We ran DFT (r2SCAN) on V3Ge in P4/mmm, No. 123 and found that its ΔE_hull is 80 meV atom⁻¹, its cohesive energy Ec is 4.78 eV per atom, its total density of states (TDOS) at EF is 0.90 per eV per atom, its bare linear specific-heat coefficient γb is 8.48 mJ/(mol K²) and its calculated density is 6.97 g/cc. Experimentally, V3Ge (Pm-3n) has a Sommerfeld coefficient of 32.32 mJ/(mol K²) (by relaxation calorimetry, on a polycrystal). When Nb5Pd4Si4 in I4/m, No. 87 is calculated with DFT (r2SCAN), the ΔE_hull is 20 meV atom⁻¹, the cohesive energy Ec is 5.84 eV per atom, the total density of states (TDOS) at EF is 0.68 per eV per atom, the bare linear specific-heat coefficient γb is 20.8 mJ/(mol K²) and the calculated density is 8.29 g/cc.